Calculated properties

Calculations on Cu2HgGeTeSe3 in Cm with r²SCAN+rVV10 yield an average volume per atom of 24.1 Å^3/atom.

With r²SCAN, we obtain for Sc6MgSn in P4/mmm an average volume per atom of 23.6 Å^3/atom.

Calculations on NiAs-type SnCu in P63/mmc (-1% biaxial strain in the (0001) plane) with HSE06 yield an average volume per atom of 18.6 Å^3/atom. In experiments on unstrained SnCu (P63/mmc), the volume is 19.33 Å³/atom (diffraction).

With r²SCAN+D3(BJ)-ATM, we obtain for orthorhombic ZrTi5O2 in Imm2 (remark: doubtful: the cells may differ in a second way, such as a distortion that only some of them made, so their differences needn't come from the stated change) an average volume per atom of 14.1 Å^3/atom.

Calculations on tetragonal TaMoCo5Ni in P4/mmm with GGA-PBEsol yield an average volume per atom of 11.4 Å^3/atom.

Calculations on rhombohedral Hf2Fe9Ge4Si2 in R-3m with r²SCAN yield an average volume per atom of 13.4 Å^3/atom.

Calculations on monoclinic Hg2V3Cl8 in C2/m with r²SCAN+U+rVV10 yield an average volume per atom of 27.8 Å^3/atom.

With r²SCAN, we obtain for monoclinic K2AcSbSe4 in P2/m an average volume per atom of 32.1 Å^3/atom.

With MACE-MPA-0 (machine-learned potential), we obtain for InS in Fm-3m an average volume per atom of 22.6 Å^3/atom. In experiments on InS (Pnnm), the volume is 23.29 Å³/atom (diffraction).

With mBEEF, we obtain for cubic Ca2ZnSn in Fm-3m an average volume per atom of 27.4 Å^3/atom.

Calculations on tetragonal TaTiNi2Ge4 in P4mm (at 10 GPa) with HSE12s yield an average volume per atom of 13.8 Å^3/atom.

Calculations on trigonal RbCdRhBr6 in P312 with r²SCAN+rVV10 yield an average volume per atom of 33.4 Å^3/atom.

Calculations on triclinic C8H8Cl2N4Pd in P-1 with r²SCAN+rVV10 yield an average volume per atom of 11.2 Å^3/atom. In the lab, it shows a volume of 11.57 Å³/atom (150 K, diffraction).

With r²SCAN+rVV10, we obtain for triclinic C15H10ClN3O5 in P-1 an average volume per atom of 10.1 Å^3/atom.

With r²SCAN, we obtain for orthorhombic Cr2IrB2 in Immm an average volume per atom of 10.6 Å^3/atom.

With r²SCAN, we obtain for orthorhombic Mg5MnAu6 in Immm an average volume per atom of 17.3 Å^3/atom.

Calculations on tetragonal La2YTe4 in I-42d with r²SCAN+rVV10 yield an average volume per atom of 31.0 Å^3/atom.

With r²SCAN, we obtain for Hf2TiMnAl3 in P6mm (remark: doubtful) an average volume per atom of 17.3 Å^3/atom.

With r²SCAN, we obtain for cubic Fr2AgScF6 in Fm-3m an average volume per atom of 18.6 Å^3/atom.

With HSE06, we obtain for tetragonal Ta4AlW5 in P4/mmm ((100) in-plane biaxial strain of +1.2%) an average volume per atom of 16.7 Å^3/atom.

Calculations on tetragonal MnNi5Ga4 in P4/mmm with PET-OMat-S (machine-learned potential) yield an average volume per atom of 12.3 Å^3/atom.

With optB88-vdW, we obtain for Li2CN2 in I4/mmm (-1% biaxial strain in the (001) plane) an average volume per atom of 11.7 Å^3/atom. Experiment gives unstrained Li2CN2 (I4/mmm) a volume of 11.78 Å³/atom (diffraction).

With PET-MAD-S 1.6 (machine-learned potential), we obtain for MgAu2ZnGa in P3m1 an average volume per atom of 18.3 Å^3/atom.

With OFR2, we obtain for wurtzite CdS in P63mc an average volume per atom of 25.0 Å^3/atom. Measurements on it find a volume of 25.12 Å³/atom (diffraction).